First-principles data

B1 quicklime, under 8 GPa pressure by rigid-ion Morse (force field) → volume 12.9 Å³ per atom [measured: CaO (Fm-3m) at ambient pressure: volume 13.92 Å³/atom (300 K, diffraction)]
ordered Sr₀.₅Ca₀.₅Sn₃ in Fm-3m by DFT (r2SCAN) → formation energy -0.36 eV per atom
CsVF6 in R-3 by r2SCAN+rVV10 → density 3.85 g/cm³, energy above competing phases -151 meV/atom, cohesive energy 4.53 eV/atom
InW in Pm-3m by DFT (PBEsol) → volume 17.6 Å³ per atom